{"formula": "RuNb2", "sg": "I4/mmm, tetragonal", "xc": "PET-OMAD-S (machine-learned potential)", "volume per atom [A^3/atom]": 16.2}
{"formula": "Cr2Tm2O7", "sg": "Cm, monoclinic", "xc": "r²SCAN+U", "volume per atom [A^3/atom]": 13.7}
{"formula": "IrNiCo", "sg": "C2/m, monoclinic", "xc": "r2SCAN", "volume per atom [A^3/atom]": 12.1}
{"formula": "Zr4Sr3BaO12", "sg": "P-42m, tetragonal", "case": "biaxially strained by +0.5% in the (001) plane", "xc": "PBEsol", "volume per atom [A^3/atom]": 14.0}
{"formula": "CsFe2S3", "sg": "Cmcm", "xc": "r²SCAN+rVV10", "volume per atom [A^3/atom]": 24.8, "expt.": "volume 25.18 Å³/atom (diffraction)"}
{"formula": "PtHgF6", "sg": "R-3", "case": "-0.8% uniaxial strain along [0001]", "xc": "SevenNet-0 (machine-learned potential)", "volume per atom [A^3/atom]": 15.0}
{"formula": "Re6Se7I4", "sg": "R3c, rhombohedral", "xc": "r²SCAN+rVV10", "volume per atom [A^3/atom]": 28.7}
{"formula": "Sn2ZrHfS8", "sg": "C2/m, monoclinic", "case": "biaxially strained by -1.2% in the (001) plane", "xc": "SevenNet-l3i5 (machine-learned potential)", "volume per atom [A^3/atom]": 23.8}
{"formula": "MoFe3Al8", "sg": "P4/mmm", "xc": "r2SCAN", "volume per atom [A^3/atom]": 13.4}
{"formula": "Al6AgCu5Si11P20Se4", "sg": "P1, triclinic", "xc": "HSE06", "volume per atom [A^3/atom]": 19.3}
{"formula": "BaCuSi2P3", "sg": "P21/m", "xc": "PBEsol", "volume per atom [A^3/atom]": 20.8}
{"formula": "MgSiO3", "sg": "P-1, triclinic", "xc": "r2SCAN", "volume per atom [A^3/atom]": 9.4, "expt.": "MgSiO3 (Pbca): volume 10.43 Å³/atom (diffraction)"}